DFT results

Within optB86b-vdW, EuZn2P2 (space group P-3m1) is found to have a net magnetization of 1.40 Bohr magnetons per atom. When it is measured, the saturation moment per atom is 1.4 μB (trigonal anti-La2O3 (CaAl2Si2) type, single crystal, in a saturating field, magnetisation versus field).
Within r²SCAN, Cs4EuMg3F12 (space group R-3m) is found to have a net magnetization of 0.35 Bohr magnetons per atom.
FeScGeSe5 (space group Cmc21) was studied in r2SCAN+rVV10, where its net magnetization equals 0.00 Bohr magnetons per atom.
Tl2CuCdCl6 (space group I4/m) was studied in r2SCAN+U+rVV10, where its net magnetization equals 0.00 Bohr magnetons per atom.
Fe10O9F11 (space group Pm) was studied in r2SCAN+U, where its net magnetization equals 0.03 Bohr magnetons per atom.
Within HSE, BiNb3O9 (space group Pc) is found to have a net magnetization of 0.00 Bohr magnetons per atom.
CaNbO4 (space group P-1) was studied in r²SCAN, where its net magnetization equals 0.00 Bohr magnetons per atom.
Within r2SCAN+rVV10, Na3Al2H9 (space group P63/m) is found to have a net magnetization of 0.00 Bohr magnetons per atom.
Within r²SCAN, K2BiCu3F12 (space group R-3m) is found to have a net magnetization of 0.22 Bohr magnetons per atom.
BaSrCrTaO6 (space group F-43m) was studied in mTASK (remark: not the ground state), where its net magnetization equals 0.30 Bohr magnetons per atom.
SrCoAuP (space group P4/nmm) was studied in r²SCAN, where its net magnetization equals 0.00 Bohr magnetons per atom.
YZrBi (space group I4/mmm) was studied in r2SCAN+rVV10, where its net magnetization equals 0.00 Bohr magnetons per atom.